DFT results

* NaIrH<sub>2</sub>Cl<sub>8</sub> (space group No. 12): r2SCAN+rVV10 mean spins with what they induce (Ir) 2 μB
* cubic Cs2PtCl6(111) deposited on rhombohedral NaYS2(0001): r2SCAN+rVV10 work of separation 0.59 J/m², shortest distance across 2.81 Å, interface dipole 1.12 eV
* Ag<sub>6</sub>InBi (space group No. 25): DFT (r2SCAN) mean interband ε2 from 800 to 2500 nm 42
* MoIrZn (space group No. 99): DFT (r2SCAN) plasma frequency 5.26 eV, rms Fermi velocity 6.24 ×10⁵ m/s, resistivity times mean free path 12.2 ×10⁻¹⁶ Ω m², lowest plasma frequency 3.42 eV, highest plasma frequency 5.97 eV, resistivity times mean free path along best axis 9.33 ×10⁻¹⁶ Ω m²
* Zn2AlO2N (space group Cmc21): r2SCAN+rVV10 energy of formation -1.73 eV per atom
* Fe6GaGe (space group P-6m2): DFT (r2SCAN) width of hyperbolic range 0.00 eV, mean interband ε2 from 800 to 2500 nm 36
* Ag3NiNbO5 (space group P21): r2SCAN+U (remark: the magnetic order is undecided) net moment 0.05 μB per atom
* B2 ZrRu: PET-MAD (a learned potential that was trained on r2SCAN), at its own relaxed structure and not DFT's volume 17.5 Å³ per atom [experiment: volume = 17.16 Å³/atom (diffraction)]
* Mn2Co3Ga (space group R-3m): DFT (r2SCAN) bulk modulus 145 GPa
* Cs<sub>2</sub>KLuCl<sub>6</sub> (space group No. 225): DFT (LDA) mean electronic relative permittivity 2.701, long-wavelength refractive index (mean over directions) 1.643, birefringence (extraordinary less ordinary index) 0.000
* montroydite (HgO) (space group Pnma), electrons: HSE06 + SOC Seebeck coefficient at 900 K (doping 1e+18 per cm³) -678 μV/K, Seebeck coefficient at 900 K (doping 1e+19 per cm³) -480 μV/K, Seebeck coefficient at 900 K (doping 1e+20 per cm³) -282 μV/K, Seebeck coefficient at 900 K (doping 1e+21 per cm³) -92 μV/K
* AgY<sub>2</sub>ScC (space group No. 123): DFT (r2SCAN) density 5.251 g/cm³, mean distance to the nearest neighbour 2.538 Å, lattice constant a 4.951 Å, lattice constant c 4.421 Å, mean distance from the Ag site to its 12 nearest neighbours 3.379 Å
* CaLa<sub>2</sub>Ga<sub>3</sub> (space group No. 123), [001] axis strained uniaxially by +2.4%: hybrid DFT (HSE06) (remark: without LO-TO splitting) top optical phonon 171 cm⁻¹
* SrPbBr4 (space group C2/m): r2SCAN shifted to the HSE06 gap + SOC refractive index at 589 nm (perpendicular to the bc plane) 2.02, refractive index at 589 nm (along c) 2.11, refractive index at 589 nm (along b) 2.12
* cubic AlAs(110) on cubic SiGe(110): r2SCAN+rVV10 work of separation 2.37 J/m², shortest distance across 2.38 Å, interface dipole -0.435 eV
* Ni<sub>4</sub>AgAl<sub>5</sub> (110) (space group No. 123), slab thickness = 4.1 Å: MACE-MPA-0 (machine-learned potential) surface energy 1.47 J/m²
* Ge5AsTe4 (space group I4/mmm): r2SCAN+rVV10 shear modulus 23 GPa, Young's modulus 59 GPa
* Hf<sub>2</sub>Te (space group No. 12): DFT (r2SCAN) shear modulus 42 GPa, Young's modulus 109 GPa
* MnRhAs (space group No. 129): r2SCAN + SOC orbital moments (spins along c, Rh) 0.011 μB, orbital moments (spins along c, As) 0.001 μB, orbital moments (spins along a, As) 0.003 μB
* TiWGe<sub>2</sub>Si<sub>2</sub> (space group No. 22): hybrid DFT (HSE06) volume 14.5 Å³ per atom
* ordered Ba<sub>0.5</sub>Sr<sub>0.5</sub>Te<sub>2</sub> (space group No. 125), holes in the valence band: HSE06 + SOC Seebeck coefficient at 300 K (doping 1e+18 per cm³) 402 μV/K, Seebeck coefficient at 300 K (doping 1e+19 per cm³) 212 μV/K, Seebeck coefficient at 300 K (doping 1e+20 per cm³) 71 μV/K
* BiScO<sub>3</sub> (space group No. 12): DFT (r2SCAN) gap slope with pressure -33.2 meV/GPa, computed gap slope with log volume 3.25 eV, computed least direct gap slope with log volume 3.73 eV, hydrostatic bulk modulus 97.9 GPa
* RaAmO<sub>3</sub> (space group No. 167): DFT (r2SCAN) energy above hull 0.0 meV/atom, cohesive energy 5.48 eV/atom, density 9.94 g/cm³, formation energy with spin-orbit coupling -3.104 eV/atom
* UBN (space group No. 63): DFT (r2SCAN) computed band gap 0.00 eV
* FeTaTe<sub>3</sub> (space group No. 11): r2SCAN+rVV10 elastic constant (C11) 37.4 GPa, elastic constant (C12) 10.5 GPa, elastic constant (C13) 16.6 GPa, elastic constant (C22) 85.0 GPa, elastic constant (C23) 16.9 GPa, elastic constant (C33) 87.8 GPa
* Cs<sub>4</sub>TlSbCl<sub>12</sub> (space group No. 141): hybrid DFT (HSE06) computed band gap 1.93 eV
* (NH4)2CrO4 (space group C2/m): r2SCAN+rVV10 field gradient Vzz (Cr) 0.83 ×10²¹ V/m², field gradient's asymmetry (Cr) 0.50, quadrupole coupling size (Cr) 3.02 MHz, highest NQR line (Cr) 1.57 MHz
* CaMg<sub>2</sub>Pd<sub>2</sub>As<sub>2</sub> (space group No. 166): DFT (r2SCAN) energy of formation -0.81 eV per atom
* Mn2Hf3S8 (space group C2/m): DFT (r2SCAN) bulk modulus 61 GPa
* NaBC<sub>4</sub>O<sub>8</sub> (space group No. 63): DFT (r2SCAN) rms displacement at 298 K (C, a) 0.139 Å, rms displacement at 298 K (C, b) 0.098 Å, rms displacement at 298 K (C, c) 0.123 Å, rms displacement at 298 K (O, a) 0.160 Å, rms displacement at 298 K (O, b) 0.106 Å, rms displacement at 298 K (O, c) 0.146 Å
* Ca<sub>4</sub>InBi (space group No. 123): DFT (r2SCAN) states at the Fermi level per eV per atom of its element (Ca 3d) 0.047, states at the Fermi level per eV per atom of its element (In 5s) 0.002, states at the Fermi level per eV per atom of its element (In 5p) 0.19, states at the Fermi level per eV per atom of its element (Bi 6s) 0.001, states at the Fermi level per eV per atom of its element (Bi 6p) 0.002
* C<sub>10</sub>H<sub>12</sub>Cl<sub>2</sub>CuO<sub>6</sub> (space group No. 15): hybrid DFT (HSE06) computed least direct gap 2.08 eV